Simulation summary

- ordered Ga0.75Al0.25S (space group P2_1/m, monoclinic): r2SCAN volume 23 Å³ per atom
- SiO2 (space group C2221): LDA volume 15 Å³ per atom [experiment: volume 15.08 Å³/atom (diffraction)]
- Cd(OH)F·2H2O (space group Cm, monoclinic): r2SCAN+D4 volume 9 Å³ per atom
- LiF (space group Fm-3m, cubic): PBE volume 9 Å³ per atom [experiment: volume 8.17 Å³/atom (diffraction)]
- In3AsTe3 (space group Amm2, orthorhombic): HSE06 volume 34 Å³ per atom
- NaTaO3 (space group R3c, rhombohedral): PBEsol volume 12 Å³ per atom [experiment: NaTaO3 (Pnma): volume 12.54 Å³/atom (diffraction)]
- hcp Sc (space group P6_3/mmc, hexagonal): PBEsol volume 24 Å³ per atom [experiment: volume 25.00 Å³/atom (diffraction)]
- YPd2Cd (space group Fm-3m, cubic): r2SCAN volume 19 Å³ per atom
- Zr3AlN (space group Cmcm, orthorhombic): r2SCAN volume 17 Å³ per atom
- NiS (space group P4/nmm), at 2 GPa: PBEsol volume 15 Å³ per atom [experiment: NiS (R3m) at ambient pressure: volume 14.02 Å³/atom (diffraction)]
- Na2CuAlP2 (space group Ibam, orthorhombic): r2SCAN volume 18 Å³ per atom
- K3MnInCl6 (space group R-3m, rhombohedral): r2SCAN+U+rVV10 volume 31 Å³ per atom